First-principles data

crystal & space group & case & theory & calculated energy band gap [eV] & expt. \\
\hline
ScMg3TiSb4 & P3m1, No. 156 & - & r²SCAN+rVV10 & 0.00 & - \\
Ti3MoAl2 & Cmmm, No. 65 & constrained to the Ti3MoGa2 lattice & GGA-PBEsol & 0.00 & - \\
Li2Ba2PSb & P-6m2 & (11-20) surface, 9.4 Å film & HSE & 1.26 & - \\
SnMoF6 & C2/m, No. 12 & - & HSE & 1.99 & - \\
Y3Ag2Ga & P4/mmm & - & GGA-PBEsol & 0.00 & - \\
CsPtWO6 & Imma, No. 74 & - & HSE & 0.08 & - \\
orthorhombic BaCu2Se2 & - & - & GGA-PBEsol & 0.55 & band gap = 1.63 eV (diffuse reflectance) \\
AlB2-type HfB2 & P6/mmm, No. 191 & ε = +3% along [1-100], all other strain components zero & GGA-PBEsol & 0.00 & unstrained HfB2 (P6/mmm): band gap = 0 eV (a metal, no gap) \\
K4SeS & R-3m & - & HSE & 3.11 & - \\
NaEuCr2O8 & I-4 & - & HSE & 2.58 & - \\
Al2LiAgO4 & P-6m2, No. 187 & - & HSE12s & 3.67 & - \\
CsSr2SbO & P4/mmm, No. 123 & - & rSCAN & 0.19 & - \\
C50H60N4S2 & P-1 & at 4 GPa & PBE0 & 1.77 & - \\
Ba2AuP & Fm-3m & (110) surface, 11.0 Å film & r²SCAN+D3(BJ)-ATM+SOC & 0.73 & - \\
CsBaF3 & R3c & on the lattice of FrBaF3 & PBE0+SOC & 8.20 & - \\
RbAlS3 & Cc & - & r²SCAN+rVV10 & 2.71 & - \\